DFT results

Task: estimate the DFT (r2SCAN) result for Sr2ScNbO6 (C2/m).
Answer: volume 13.1 Å³ per atom

Q: What does DFT (r2SCAN) give for CuPuF5 (C2/c)?
A: The volume is 15.8 Å³ per atom.

Q: What does r²SCANh give for OsSiTe (P21/c)?
A: The volume is 18.5 Å³ per atom.

Q: What does PET-OMAD-S (machine-learned potential) give for Y4SnBiS2 (No. 10)?
A: The volume is 24.7 Å³ per atom.

Task: estimate the DFT (r2SCAN) result for BeAl31As32 (No. 215).
Answer: volume 22.7 Å³ per atom

Task: estimate the DFT (PBEsol) result for SrPtGa2Si (No. 107) (P = 2.5 GPa).
Answer: volume 18.9 Å³ per atom

Task: estimate the hybrid DFT (HSE06) result for CuCdGeO4 (No. 14).
Answer: volume 12.6 Å³ per atom

Task: estimate the DFT (r2SCAN) result for Ru5Al4Si (P4/mmm).
Answer: volume 13.0 Å³ per atom

Q: What does DFT (r2SCAN) give for Y2CoAgO6 (No. 148)?
A: The volume is 11.7 Å³ per atom.

Q: What does DFT (r2SCAN) give for Hf2TaRe3 (P4332)?
A: The volume is 17.7 Å³ per atom.

Q: What does DFT (r2SCAN) give for Mg3Ag4Ga (R-3m)?
A: The volume is 17.5 Å³ per atom.

Task: estimate the DFT (r2SCAN) result for LiBe15C8 (No. 216).
Answer: volume 6.8 Å³ per atom

Task: estimate the PET-MAD-S 1.6+D3(BJ) (machine-learned potential) result for Cd4HgS2Se3 (R3m).
Answer: volume 27.1 Å³ per atom

Q: What does DFT (r2SCAN) give for LaCu2Sn2 (No. 12)?
A: The volume is 21.6 Å³ per atom.
When LaCu2Sn2 (P4/nmm) is measured, the volume is 20.94 Å³/atom (diffraction).

Q: What does BEEF-vdW give for WMoSSe2Te (No. 156) (+1% biaxial strain parallel to (0001))?
A: The volume is 22.9 Å³ per atom.

Q: What does DFT (PBEsol) give for NiIr3Co4 (No. 21) (remark: doubtful: it relaxed to a cell whose proportions differ from the given one's by over 8%)?
A: The volume is 11.8 Å³ per atom.